Crystal  Space group  System  Functional  Remark  Result  experimental value
La$_{4}$Ni$_{2}$Sn$_{5}$  C2/m  -  r2SCAN meta-GGA  -  reflectivity at 450 nm 46 %; reflectivity at 550 nm 47 %; reflectivity at 633 nm 51 %; reflectivity at 650 nm 51 %  -
Tl$_{2}$AgHg$_{2}$Br$_{8}$  C2/m  -  r²SCAN+rVV10  -  minimum mercury–bromine bond distance d$_{min}$ 2.47 angstrom; minimum silver–bromine bond distance d$_{min}$ 2.59 angstrom; minimum thallium–bromine bond distance d$_{min}$ 3.31 angstrom  -
Ti$_{2}$TcO$_{6}$  Pm  -  r2SCAN meta-GGA  -  atomic volume 11 Å^3/atom  -
ZrNi2Si2  I4/mmm  -1% biaxial strain in the (001) plane  HSE06 hybrid DFT  -  theoretical band gap 0.0 eV  -
Sr$_{2}$AlO$_{4}$  I4/mmm  -  rMS-RPBEl  -  atomic volume 13 Å^3/atom  -
CuInSSe  I212121  -2.25% uniaxial strain along [001]  CHGNet 0.3.0 (machine-learned potential)  -  lowest Γ-point phonon frequency excluding acoustic modes (imaginary reported as negative) 45.08 cm⁻¹  -
BiCoMn2O6  P2/c  -  r²SCAN+U+rVV10  -  theoretical minimum direct energy gap 0.27 eV  -
ScInS2  P63/mmc  -3% biaxial strain in the (0001) plane  N12  -  lowest Γ-point phonon frequency excluding acoustic modes (imaginary reported as negative) 27.96 cm⁻¹  -
PuNi$_{2}$Ga  P6$_{3}$/mmc  -  r2SCAN meta-GGA  -  crystallographic density D$_{x}$ 10.84 g/cm3; energy above the convex hull of competing phases 35 meV per atom; E$_{coh}$ 4.25 eV/atom; DOS at E$_{F}$ 0.87 per eV per atom  -
Ta$_{3}$In  Pm-3n  -  DFT (PBEsol)  without LO-TO splitting  highest Γ-point phonon frequency 207 cm⁻¹  -
Ca$_{2}$BiO$_{4}$  Pbam  -  r²SCAN+rVV10  -  bulk modulus B$_{0}$ 115 GPa  -
ScZrN$_{2}$  R-3m  -  r2SCAN meta-GGA  -  interband contribution to ε$_{2}$ at 0.5 eV 0.39; interband contribution to ε$_{2}$ at 0.75 eV 1.4; interband contribution to ε$_{2}$ at 1 eV 2.3; interband contribution to ε$_{2}$ at 1.25 eV 1.6; interband contribution to ε$_{2}$ at 1.5 eV 1.1; interband contribution to ε$_{2}$ at 2 eV 0.47  -
L12 Ni$_{3}$Sn  -  -  r²SCAN+rVV10  -  atomic volume 12 Å^3/atom  volume 13.03 Å³/atom (diffraction)
Ti$_{2}$Rh  I4/mmm  -3.6% biaxial strain in the (001) plane, other dimensions held  DFT (PBEsol)  -  lowest Γ-point phonon frequency excluding acoustic modes (imaginary reported as negative) 204.0 cm⁻¹  -
Sc$_{6}$ReO$_{12}$  R-3  -  r²SCAN and HSE06  -  highest longitudinal-optic (LO) polar mode frequency 786 cm⁻¹  -
BiAlO$_{4}$  Cmmm  -  r2SCAN meta-GGA  -  energy above hull (E$_{hull}$) 104 meV per atom; E$_{coh}$ 4.71 eV/atom; crystallographic density D$_{x}$ 7.44 g/cm3; ΔE$_{f}$ with SOC -1.760 eV/atom  -
amorphous Ge28Ga19Se53  -  -  r²SCAN+rVV10  a learned potential made the glass; this method failed its lab check; its conductivities tend to be low  thermal conductivity (Allen-Feldman, 600 K) 0.225 W/(m K)  -
chalcopyrite-type ZnGeP$_{2}$  -  -  G₀W₀@r²SCAN (with r²SCAN's spin-orbit coupling added)  -  theoretical E$_{g}$^dir (G0W0+SOC) 2.10 eV; theoretical minimum direct gap minus fundamental gap from G0W0 with spin-orbit coupling 0.11 eV  -
MgZn$_{2}$WN$_{4}$  I-42m  -  r2SCAN meta-GGA  without LO-TO splitting  highest Γ-point phonon frequency 899 cm⁻¹  -
Ag$_{2}$SnTe$_{2}$S  Cmc2$_{1}$  Al$_{Sn}$ center, in the growth that favours it most  r²SCAN+rVV10 with HSE06 band edges  further charges may be stable  ΔH$_{f}$ (E$_{F}$ = E$_{VBM}$ + E$_{g}$/2) 0.79 eV  -
4H-SiC  P63mc  As on Si's site next to F on C's site  r2SCAN meta-GGA  -  association energy (isolated defects minus complex) for As$_{Si}$[+] + F$_{C}$[+] -> (As$_{Si}$–F$_{C}$)[2+] 1.04 eV; association energy (isolated defects minus complex) for As$_{Si}$[+] + F$_{C}$[0] -> (As$_{Si}$–F$_{C}$)[+] 1.94 eV; association energy (isolated defects minus complex) for As$_{Si}$[+] + F$_{C}$[-] -> (As$_{Si}$–F$_{C}$)[0] 2.43 eV  -
SrMn(PO$_{4}$)$_{2}$  C2/m  -  r²SCAN+U shifted to the HSE06 gap  -  direct-transition absorption onset at α = 1 × 10⁴ cm⁻¹ 3.48 eV; theoretical optical absorption onset relative to E$_{g}$ 0.17 eV; direct-transition absorption onset at α = 10 × 10⁴ cm⁻¹ 3.74 eV; linear absorption coefficient (direct transitions, 589 nm) 0.00 per μm; ideal solar conversion efficiency of a 0.5 micron thick PV cell without phonon-assisted absorption 1.4 %  -
MnRh2Zn  Fm-3m  -  r2SCAN meta-GGA  -  bulk modulus B$_{0}$ 187 GPa  -
La6AuN  R-3, rhombohedral  -  r2SCAN meta-GGA  -  zz component of the La electric-field-gradient tensor in its principal axis system -18.9 ×10²¹ V/m²; EFG asymmetry parameter η at the La site 0.21; magnitude of the La quadrupole coupling constant 94.0 MHz; highest La NQR frequency 20.1 MHz; EFG asymmetry parameter η at the N site 0.00  -